DFT results

Q: What does r2SCAN+D4 give for CuCN (space group R3m)?
A: The formation energy is 0.37 eV per atom.
As measured, CuCN (phase not stated) has a formation enthalpy of 95 kJ/mol (298 K).

Task: estimate the r2SCAN+rVV10 result for layered LiRhO₂.
Answer: density 6.35 g/cm³, energy above competing phases -15 meV/atom and cohesive energy 4.74 eV/atom

Q: What does PBE+D3(BJ) give for zinc blende BN (biaxial ε∥ = +0.5%, (001) plane)?
A: The energy relative to the unstrained cell is 0.728 meV/atom and the mean in-plane stress, positive in tension is 4.387 GPa.

Task: estimate the r²SCAN result for RbLuW₂O₈ (space group P3̄m1).
Answer: depth of the self-trapped hole's level 1.77 eV and hole self-trapping energy 0.75 eV

Task: estimate the r2SCAN+rVV10 result for CaMg₂Bi₂ (space group P6₃/mmc) (remark: without LO-TO splitting).
Answer: highest zone-center phonon 241 cm⁻¹

Task: estimate the r2SCAN+rVV10 result for SnGe₄Te₅ (space group P1).
Answer: density 6.15 g/cm³ and cohesive energy 3.30 eV/atom

Task: estimate the HSE06 result for BaCN₂ (space group Immm).
Answer: calculated band gap 4.40 eV

Q: What does GGA-PBEsol give for Zr₂CN (space group R3m)?
A: The formation energy is -0.92 eV per atom.

Task: estimate the GFN1-xTB (tight binding) result for Ga₂AlP₃ (space group P3m1).
Answer: volume 22.1 Å³ per atom

Q: What does PET-OMAD-S (machine-learned potential) give for CuInTe₂ (space group I4̄2d)?
A: The elastic constant C44 is 25.79 GPa, the Poisson's ratio (Hill average) is 0.333, the longitudinal speed of sound in a polycrystal is 3.467 km/s, the transverse speed of sound in a polycrystal is 1.734 km/s and the elastic Debye temperature is 186.9 K.
In the lab, it shows a Poisson's ratio of 0.313, a longitudinal speed of sound of 3.516 km/s (polycrystal, 295 K, ultrasonic pulse-echo), a transverse speed of sound of 1.85 km/s (at room temperature, by ultrasonic pulse-echo, on a polycrystal) and a Debye temperature of 191 K (chalcopyrite, calorimetric, 0 K value, low-temperature specific heat).

Task: estimate the PBEsol+U result for Cr₂O₃ (space group R3̄c) (+1% biaxial strain parallel to (0001), zero out-of-plane strain).
Answer: largest spin moment on one atom 2.942 μB
As measured, unstrained Cr2O3 (R-3c) has an ordered moment of 2.76 μB (for Cr, extrapolated to 0 K).

Q: What does r²SCAN give for Zr₃Co (space group Cmcm)?
A: The volume is 19.9 Å³ per atom.
In the lab, Zr3Co (Cmcm) shows a volume of 19.83 Å³/atom (diffraction).

Q: What does HSE06 give for Mg₂Al₂Se₅ (space group P3̄m1)?
A: The calculated band gap is 2.06 eV.

Task: estimate the r²SCAN result for LaInGa (space group P63/mmc).
Answer: shear modulus 39 GPa and Young's modulus 97 GPa

Q: What does GGA-PBEsol give for CaBeSi (space group P4/nmm)?
A: The phonon-limited resistivity at 300 K is 57.6 μΩ cm.

Q: What does r2SCAN+rVV10 give for NaBP₂O₇ (space group Aem2)?
A: The density is 2.26 g/cm³, the energy above competing phases is 50 meV/atom and the cohesive energy is 5.57 eV/atom.